Within DFT-r2SCAN, orthorhombic Ag1 Hf4 In1 [Cmmm, #65] is found to have a real part of the dielectric constant at a wavelength of 633 nm of 0.02 and a dielectric loss factor ε″ at 633 nm wavelength of 24. tetragonal Al1 Cu1 S4 Zn2 [I-4, #82] was studied in r2SCAN+rVV10, where its magnetic moment equals 0.00 Bohr magnetons per atom. Within DFT-r2SCAN, AcZnAsO [P4/nmm] is found to have a m*_DOS (electrons) of 0.34 mₑ, a conduction-band effective DOS at room temperature of 4.9e+18 per cm³, a splitting between the lowest and second-lowest conduction bands of 0.86 eV, an effective mass of a hole (m*h) of 0.45 mₑ, a valence band DOS mass of 1.7 mₑ and a valence-band effective DOS at room temperature of 5.5e+19 per cm³. tetragonal Fe1 Ni1 Ta4 [P4/mcc, #124] was studied in DFT-r2SCAN, where its average volume of tantalum atoms by Bader partitioning equals 16.2 Å³, its average volume of iron atoms by Bader partitioning equals 14.3 Å³ and its average volume of nickel atoms by Bader partitioning equals 14.3 Å³. Within DFT-r2SCAN, ScSnN [P-6m2] is found to have a formation energy from the elements of -0.82 eV per atom. Tm2Fe2Si2C [C2/m] was studied in DFT-r2SCAN, where its avg. Bader charge (Tm) equals 1.66 e, its avg. Bader charge (Fe) equals -0.19 e, its avg. Bader charge (Si) equals -0.73 e and its avg. Bader charge (C) equals -1.49 e. Within DFT-r2SCAN, SmNiGa2 [Cmmm] is found to have a volume-normalised absorption cross-section of a small spherical particle in water over 400–700 nm of 22 μm²/μm³ and a volume-normalised absorption cross-section of a small spherical particle in water over 700–1350 nm of 6.7 μm²/μm³. Within HSE06+SOC, electrons in the conduction band of cubic Ca2 F1 N1 [Fd-3m, #227] is found to have a Seebeck coefficient at 600 K and a carrier concentration of 1e+18 cm⁻³ of -481 μV/K, a Seebeck coefficient at 600 K and a carrier concentration of 1e+19 cm⁻³ of -286 μV/K and a Seebeck coefficient at 600 K and a carrier concentration of 1e+20 cm⁻³ of -116 μV/K. orthorhombic S4 Sc2 Sr1 [Cmcm, #63] was studied in DFT-r2SCAN, where its VB1–VB2 splitting equals 0.00 eV. tetragonal Al1 Au2 Ga1 La1 [P4/nmm, #129] was studied in DFT-r2SCAN, where its principal EFG component Vzz at the La site equals 5.69 ×10²¹ V/m², its ηQ(La) equals 0.00, its absolute value of the nuclear quadrupole coupling constant of lanthanum equals 28.3 MHz, its position of the highest-frequency peak in the lanthanum NQR spectrum equals 6.07 MHz, its principal EFG component Vzz at the Ga site equals -4.14 ×10²¹ V/m² and its ηQ(Ga) equals 0.00. Within AMSET without the carriers' screening of phonons (r2SCAN's bands fitted to HSE06's, with spin-orbit coupling), monoclinic O11 U2 V2 [P21/c, #14] is found to have a polar optical phonon (POP) fraction of intrinsic electron scattering at 900 K of 94 %, an AMSET n-type PF_best/PF_worst at 900 K and the optimal doping for the best axis of 3.3, a (S²σ)_max along the best-performing axis (n-type, T = 900 K, AMSET) of 1.1 μW/(cm K²), an n-type electrical conductivity from AMSET at a carrier density of 10¹⁹ cm⁻³ and T = 900 K of 0.00 S/cm and a μe (n = 10¹⁹ cm⁻³, 900 K, AMSET) of 0.0 cm² V⁻¹ s⁻¹. hexagonal Cr2 Ge3 Ti3 [P63/mcm, #193] was studied in DFT-r2SCAN, where its per-atom electron population of the occupied Ti(3d) states equals 2.9, its occupied Ti 3d band center relative to the Fermi level equals -1.91 eV, its per-atom electron population of the occupied Cr(3d) states equals 5.1, its occupied Cr 3d band center relative to the Fermi level equals -2.62 eV, its per-atom electron population of the occupied Ge(4s) states equals 1.4 and its occupied Ge 4s band center relative to the Fermi level equals -9.66 eV. Within DFT-r2SCAN, tetragonal Mo8 V1 [I4/mmm, #139] (remark: metallic, and in good metals electrons carry most of the heat) is found to have a Pugh ratio (K/G) of 2.18, a speed of sound (longitudinal) of 6.59 km/s, a shear-wave speed cs of 3.51 km/s, an average elastic wave velocity vm of 3.93 km/s, a θ_Debye of 470 K and a minimum phonon thermal conductivity of 1.2 W/(m K). trigonal Cu3 Ir2 Ti4 [P-3m1, #164] was studied in DFT-r2SCAN, where its titanium 3d density of states at the Fermi energy per eV per titanium atom equals 0.60, its iridium 5d density of states at the Fermi energy per eV per iridium atom equals 0.15 and its copper 3d density of states at the Fermi energy per eV per copper atom equals 0.075. Within r2SCAN+rVV10, SrNbO3 (100) (Pnma) deposited on YTaO4 (001) (P2/c) is found to have a minimum interfacial distance of 2.06 Å and a dipole-induced potential shift at the interface of 0.35 eV. Within r2SCAN+rVV10, gamma-GeTe [Pnma, #62] is found to have a cell volume per atom of 26.7 Å^3/atom. When GeTe (Fm-3m) is measured, the volume is 27.16 Å³/atom (diffraction). orthorhombic Al1 Ga2 N2 P1 [Imm2, #44] was studied in PET-MAD-S 1.6 (machine-learned potential), where its lowest q = 0 optical phonon frequency ν_opt (minus sign if imaginary) equals 162.6 cm⁻¹. Within DFT-HSE06, triclinic C7H4AsF7N4S3 [P-1, #2] is found to have a theoretical min. direct gap of 2.49 eV and a theoretical energy gap including spin-orbit interaction of 2.43 eV. half-Heusler YNiBi [F-43m] was studied in DFT-r2SCAN (remark: signs depend on the cell's orientation), where its e14 coefficient equals 0.23 C m⁻². Within perturbation theory (r2SCAN), half-Heusler TaCoSn (temperature: 900, bands: hse06, carriers: holes, doping: 19) is found to have a high-frequency dielectric constant used as input to AMSET of 19.4. Sc2Ru5SiB2 [P4/mbm] was studied in DFT-r2SCAN, where its formation energy from the elements equals -0.71 eV per atom. tetragonal Ag3 Al1 Ca2 Zn4 [P-4m2, #115] was studied in DFT-r2SCAN, where its imaginary dielectric function ε2 (interband only) at 0.5 eV equals 138, its imaginary dielectric function ε2 (interband only) at 0.75 eV equals 55, its imaginary dielectric function ε2 (interband only) at 1 eV equals 29, its imaginary dielectric function ε2 (interband only) at 1.25 eV equals 23, its imaginary dielectric function ε2 (interband only) at 1.5 eV equals 21 and its imaginary dielectric function ε2 (interband only) at 2 eV equals 7.9. tetragonal Ge1 Pd2 [I4/mmm, #139] was studied in DFT-r2SCAN, where its palladium 4d density of states at the Fermi energy per eV per palladium atom equals 0.17, its germanium 4s density of states at the Fermi energy per eV per germanium atom equals 0.049 and its germanium 4p density of states at the Fermi energy per eV per germanium atom equals 0.38. Within DFT-r2SCAN, KVO3 [P21/m] is found to have a NN V–O separation of 1.63 Å and a NN K–O separation of 2.68 Å. I4/mmm Ca4Bi2O(001) on I41/amd LuVO4(110) was studied in r2SCAN+rVV10, where its work of separation W_sep equals 0.69 J/m2, its minimum interfacial distance equals 2.29 Å and its dipole-induced potential shift at the interface equals -0.69 eV. Within DFT-r2SCAN, the (010) surface of Ba3Ge2B6O16 [P-1] (ending in Ba over O, from the bulk band edges) is found to have a surface electron affinity (EA) of 0.13 eV. monoclinic Ba2 N3 Nb1 [C2/c, #15] was studied in DFT-r2SCAN, where its elastic stiffness constant C11 equals 120 GPa, its elastic stiffness constant C12 equals 37.8 GPa, its elastic stiffness constant C13 equals 34.9 GPa, its elastic stiffness constant C22 equals 122 GPa, its elastic stiffness constant C23 equals 48.7 GPa and its elastic stiffness constant C33 equals 128 GPa. Within r2SCAN+SOC, monoclinic Ag1 F7 K3 [Cm, #8] is found to have an orbital contribution to the Ag magnetic moment with spins oriented along [−0.48 0 1] of 0.004 μ_B and a m_orb(Ag) for M ∥ b of 0.068 μ_B. orthorhombic C2 Ca1 O6 Sr1 [Pmc21, #26] was studied in GW (G0W0 from r2SCAN), where its theoretical min. direct gap equals 8.40 eV, its quasiparticle weight at the valence band maximum equals 0.80, its CBM quasiparticle weight Z equals 0.87, its theoretical energy gap including spin-orbit interaction equals 8.31 eV and its theoretical smallest direct gap including spin–orbit coupling (SOC) equals 8.40 eV. Within DFT-HSE06, monoclinic Mn1 O5 Si1 Y1 [C2/c, #15] is found to have a theoretical band-gap energy of 3.54 eV. Within MS0, RhAl [P4/mmm] (on the lattice of AgAl) is found to have a DOS near EF (about ±0.2 eV) of 0.417 states/eV per atom and an avg. Fermi velocity vF of 7.225 10⁵ m/s. orthorhombic Lu1 Ni1 Si2 [Cmcm, #63] was studied in DFT-r2SCAN, where its N(EF) equals 0.31 per eV per atom.